First-principles data

Compound & Symmetry & Case & Functional & Remark & Result & observed \\
\hline
Pt$_{3}$Te$_{4}$ & No. 164 & - & r2SCAN+rVV10 & - & calculated band gap 0.00 eV & Pt3Te4 (trigonal layered mitrofanovite, R-3m): band gap = 0 eV (metallic, no gap) \\
ε-tantalum mononitride & No. 189 & shear strain of +4.5% between the [11$\bar{2}$0] and [1$\bar{1}$00] directions & PET-OMat-S (machine-learned potential) & - & energy relative to the unstrained cell 11.45 meV/atom; shear stress 6.839 GPa & - \\
InAlO3 & R3m & -1% biaxial strain in the (0001) plane & PBEsol & - & lowest optical phonon at the zone centre (negative if imaginary) 179.7 cm⁻¹; mean lattice thermal conductivity at 300 K 29.41 W/(m K); lattice thermal conductivity across the c axis at 300 K 32.20 W/(m K); lattice thermal conductivity along the c axis at 300 K 23.84 W/(m K); mean lattice thermal conductivity at 300 K with a single isotope of each element 29.47 W/(m K) & - \\
HfCaF$_{6}$ & No. 63 & - & r²SCAN & - & formation energy -4.10 eV/atom & - \\
ZrTiSi & R3m & - & r²SCAN & - & density 4.726 g/cm³; mean distance to the nearest neighbour 2.524 Å; lattice constant a 3.696 Å; lattice constant c 14.90 Å; mean distance from the Si site to its 6 nearest neighbours 2.554 Å & - \\
orthorhombic osmium diboride & No. 59 & - & r²SCAN & - & shear modulus 180 GPa; Young's modulus 455 GPa & Young's modulus = 410 GPa (polycrystal, nanoindentation) \\
TaO2F & P4/mmm & - & PBEsol & - & volume 15.2 Å³/atom & - \\
silver(I) telluride & No. 19 & - & PBE & - & density 8.00 g/cm³; energy above competing phases 2 meV/atom; cohesive energy 2.55 eV/atom; states at Fermi level 0.005 per eV per atom & Ag2Te (P21/c): cohesive energy = 2.82 eV per atom (heats of formation); Ag2Te (hessite, P21/c): density = 8.4 g/cm³ \\
sodium tetrathiovanadate & No. 114 & - & HSE06 & - & calculated least direct gap 1.99 eV & - \\
AlHoSiO & No. 129 & - & r²SCAN & - & volume 17.2 Å³/atom & - \\
Sn$_{6}$CuAg$_{5}$ & No. 164 & (0001)-plane biaxial strain: -1.5% & r²SCAN & doubtful & energy relative to the unstrained cell 4.698 meV/atom & - \\
Au$_{2}$Se & No. 166 & - & r2SCAN+rVV10 & - & magnetic moment 0.00 μB/atom & - \\
perovskite AlSc$_{3}$N & - & wavelength: 555, thickness: 200 & PBEsol & - & contrast of the reflectance between polarisations at 555 nm 0 points & - \\
Al$_{5}$AsO$_{9}$ & No. 147 & - & the Bethe-Salpeter equation (on r2SCAN's bands) & - & total oscillator strength of the first bright exciton 1.44 per nm³; height of the lowest singlet exciton above the lowest triplet 928.9 meV; best-polarised oscillator strength of the first bright exciton 2.2 per nm³; binding energy of the lowest singlet exciton by the Bethe-Salpeter equation 1.029 eV; height of the first bright exciton above the lowest singlet 0.000 meV; separation of the lowest singlet from the first that isn't dark 0.000 meV & - \\
β-magnesium arsenide & No. 164 & - & PBE & - & bulk modulus 53 GPa & - \\
PbGeSeTe & No. 160 & - & PET-OMAD-S (machine-learned potential) & - & bulk modulus 41 GPa & - \\
Cs$_{2}$P$_{4}$S$_{11}$ & No. 5 & - & r2SCAN+rVV10 & - & density 2.75 g/cm³; energy above competing phases 15 meV/atom; cohesive energy 3.49 eV/atom & - \\
ordered Sb$_{2}$Se$_{0.5}$S$_{2.5}$ & No. 8 & 2D sheet, 2 ML & PBE+D3 & - & calculated smallest direct gap 0.446 eV & - \\
SnMo2O8 & P-3m1 & - & r2SCAN+rVV10 & - & formation energy -1.99 eV/atom & - \\
delafossite copper scandium oxide & No. 166 & - & HSE06 & - & electronic permittivity 4.64; lowest optical vibration at Γ 140 cm⁻¹; highest vibration at Γ, with the longitudinal shift 759 cm⁻¹ & - \\
ZnGa4As4Te & Imm2 & - & r²SCAN & - & formation energy -0.45 eV/atom & - \\
Cr$_{2}$AgTe$_{3}$I & No. 46 & - & r²SCAN & - & energy above competing phases 14 meV/atom & - \\
cobalt oxide hydroxide & No. 19 & - & r²SCAN & - & formation energy -1.23 eV/atom & - \\
FeGe$_{2}$As & No. 24 & - & r²SCAN & - & magnetic moment 0.00 μB/atom & - \\
Tl$_{3}$Sm$_{5}$ & No. 140 & - & PBE & - & density 9.36 g/cm³; energy above competing phases 3 meV/atom; states at Fermi level 0.99 per eV per atom & - \\
WLiN$_{2}$H$_{2}$ & No. 156 & - & vdW-DF3-opt2 & - & magnetic moment 0.00 μB/atom & - \\
LiAlSb & P-3m1 & - & r2SCAN+rVV10, averaged at 300 K & - & mean hole mass 0.27 mₑ & - \\
SnIrTi & No. 216 & - & r²SCAN & - & density 10.14 g/cm³; cohesive energy 5.69 eV/atom; states at Fermi level 0.86 per eV per atom & - \\
Hf2SnSiO8 & I-4m2 & - & MACE-MPA-0 (machine-learned potential) & - & shear modulus (Hill average) 52.60 GPa; Young's modulus (Hill average) 145.0 GPa; elastic constant C11 312.4 GPa; elastic constant C12 108.6 GPa; elastic constant C13 138.1 GPa; elastic constant C33 417.7 GPa & - \\
lithium aluminum bromide & No. 63 & - & rev-vdW-DF2 & - & density 3.55 g/cm³ & - \\
protactinium pentafluoride & No. 155 & - & r²SCAN & - & density 4.37 g/cm³; cohesive energy 5.71 eV/atom & PaF5 (tetragonal, I-42d): density = 6.28 g/cm³ \\
Ba$_{2}$KNPo & No. 63 & - & r2SCAN+rVV10 & - & calculated band gap 1.29 eV & - \\